First-principles data

## cubic MgAgP [F-43m, #216]
DFT-LDA results
N(E) within ~0.2 eV of E_F: 0.053 states/eV per atom

## cubic PbTiO3, started as Pmmm
DFT-LDA results
remark: doubtful: it includes the strain energy of another functional's geometry
E_f: -2.61 eV per atom
experimental value: PbTiO3 (P4mm): formation enthalpy = -1191 kJ/mol, or -2.468 eV/atom (single crystal, 298 K, Knudsen effusion mass spectrometry with DSC heat capacities)

## monoclinic Cs6Ti2S9 [Pm, #6]
r2SCAN+rVV10 results
volumetric mass density: 3.59 g/cm^3
cohesive energy per atom: 3.90 eV per atom

## rhombohedral Ca2IrSiI [R3m, #160]
r2SCAN meta-GGA results
magnetization M: 0.00 μ_B/atom

## AcAl3C3 [Pm-3n]
r2SCAN meta-GGA results
E_f: -0.16 eV per atom

## hexagonal NaNiAsH [P-6m2, #187]
r2SCAN meta-GGA results
mean atomic volume: 12.7 Å3/atom

## orthorhombic MnCo2 [Cmmm, #65]
r2SCAN meta-GGA results
magnetization M: 2.30 μ_B/atom

## hexagonal TeP2 [P6_3/mmc, #194], on the lattice of WP2
GGA-PBE results
lowest optical-branch frequency at the BZ center (negative for an imaginary mode): -125.0 cm^-1

## cubic LiZrPt2 [Fm-3m, #225]
PET-OMAD-S (machine-learned potential) results
lowest optical-branch frequency at the BZ center (negative for an imaginary mode): 93.91 cm^-1

## triclinic Li2MoNF5 [P-1, #2]
r2SCAN meta-GGA results
energy of the lowest non-ferromagnetic order relative to the ferromagnetic state: -63 meV per magnetic atom

## hexagonal Mo2CSi [P-6m2, #187]
GGA-PBEsol results
direction-averaged resistivity scaling figure of merit (ρ_0λ): 14.39 10⁻¹⁶ Ω m²
ab-plane ρ × λ: 17.52 10⁻¹⁶ Ω m²
product of resistivity and electron mean free path along the c direction: 10.60 10⁻¹⁶ Ω m²
ν (Hill average): 0.258
polycrystalline P-wave velocity: 7.873 km s⁻¹
speed of sound (shear waves, polycrystal): 4.495 km s⁻¹

## (11-20)-oriented trigonal AlB3N4 surface [P3m1, #156], 4.1 Å film
GGA-PBE results
γ_surf: 1.39 J/m2

## D019 Mg0.75Cd0.25
RPBE results
N(E) within ~0.2 eV of E_F: 0.314 states/eV per atom

## β-CdIn2Se4 [I-4, #82]
GGA-PBEsol results
calculated minimum direct band gap: 0.851 eV
experimental value: smallest direct gap = 1.49 eV (β, absorption edge)

## orthorhombic Li2CrO3 [Immm, #71]
r2SCAN+U results
magnetization M: 0.33 μ_B/atom

## trigonal Si2O3Cl2 [P321, #150]
r2SCAN+rVV10 results
magnetization M: 0.00 μ_B/atom